First-principles data

When TiP4O12 (space group C2/c) is calculated with r²SCAN, the formation energy is -2.43 eV per atom.
We ran r²SCAN on orthorhombic CrNi₂Se₄ (space group Imma, No. 74) and found that its formation energy is -0.51 eV per atom.
We ran MS1 on trigonal AlMo₂VN₄ (space group P3m1, No. 156) (remark: doubtful: it includes the strain energy of another functional's geometry) and found that its formation energy is -0.60 eV per atom.
We ran r²SCAN on trigonal LaB₁₂H₁₂ (space group P31c, No. 159) and found that its formation energy is -0.31 eV per atom.
We ran BLYP on hexagonal GaNi₂Sb (space group P-6m2, No. 187) and found that its formation energy is -0.21 eV per atom.
We ran r²SCAN on La3Y2Al3O12 (space group Ia-3d) and found that its formation energy is -3.63 eV per atom.
Measurements on PbPt (P63/mmc) find a formation enthalpy of -69.39 kJ/mol, or -0.3596 eV/atom (high-temperature direct synthesis calorimetry). When hexagonal PbPt is calculated with PET-OMat (a learned potential that was trained on PBE), at its own relaxed structure and not DFT's, the formation energy is -0.23 eV per atom.
We ran r²SCAN on trigonal ordered Cd₀.₂Zn₀.₈O (space group P3m1, No. 156) and found that its formation energy is -1.54 eV per atom.
We ran r²SCAN on rhombohedral Cm₂Rh₃Cu (space group R-3m, No. 166) and found that its formation energy is -0.61 eV per atom.
When Ba2TiPbO6 (space group Amm2) is calculated with AM05 (remark: doubtful: it includes the strain energy of another functional's geometry), the formation energy is -2.44 eV per atom.
We ran r²SCAN on orthorhombic Al₂Zr₅Sc (space group Pbam, No. 55) and found that its formation energy is -0.29 eV per atom.
When tetragonal Ga₂TlZnRh₄ (space group I4/mmm, No. 139) is calculated with r²SCAN, the formation energy is -0.49 eV per atom.